First-principles data

Boltzmann equation in PET-MAD, on a structure that the potential relaxed and DFT didn't predicts that RbBaP [Pnma] (temperature: 300) has a share of the lattice thermal conductivity that is tunnelling between modes at 300 K by the Boltzmann equation in a learned potential of 12 %, a share of the heat-carrying phonons' scattering that is by four-phonon collisions at 300 K by the Boltzmann equation in a learned potential of 16 % and a free path beyond which half of the heat is carried at 300 K by the Boltzmann equation in a learned potential of 9.3 nm. DFT (PBE) predicts that rocksalt CaS [Fm-3m] has a calculated band gap of 2.29 eV. Experiment gives CaS (Fm-3m) a band gap of 4.43 eV (roughly, an indirect gap between Γ and X, at an unstated temperature). optB86b-vdW gives rocksalt SrSe (-0.75% uniaxial strain along [001]) (remark: doubtful) a mean electron effective mass of 0.38 electron masses. PBE+D3(BJ) gives HfSSe [P3m1] a calculated smallest direct gap of 1.575 eV. r2SCAN+rVV10 gives Ca3InN [Pm-3m] a net magnetic moment of 0.00 μB per atom. DFT (PBEsol) predicts that vacancy-ordered double perovskite Cs2SnCl6 has a volume of 30.8 Å³ per atom. As measured, it has a volume of 30.97 Å³/atom (diffraction). DFT (r2SCAN) gives CuSeS [P213] a width of the clear window above the lowest plasmon of 0.00 eV, a width of the hyperbolic range of photon energy of 0.00 eV, a least plasma energy over polarisations of 3.96 eV and a plasmonic quality −ε1/ε2 at 633 nm of 0.00. DFT (PBE) predicts that CaLaCrO4 [Aem2] has a volume of 12.9 Å³ per atom. r2SCAN+rVV10 predicts that Na7S2Cl3 [P3m1] (remark: without LO-TO splitting) has a highest zone-center phonon frequency of 266 cm⁻¹. r2SCAN+D3(BJ) predicts that an ultrathin sheet of Hf3SSe5 [Cm] (1 layer) has a cleavage energy of 0.33 J/m². DFT (r2SCAN) predicts that β1-Ni3Si (remark: doubtful) has an electron-phonon coupling constant λ of 0.125 and an electrons' mean free path at 300 K of 9.311 nm. DFT (r2SCAN) predicts that BaB6 [Pm-3m] has a plasmonic quality −ε1/ε2 at 633 nm of 0.00, a reflectance at 633 nm of 32 %, a transmittance of daylight through a film 10 nm thick of 55 % and a contrast of the reflectance between polarisations at 633 nm of 0 points.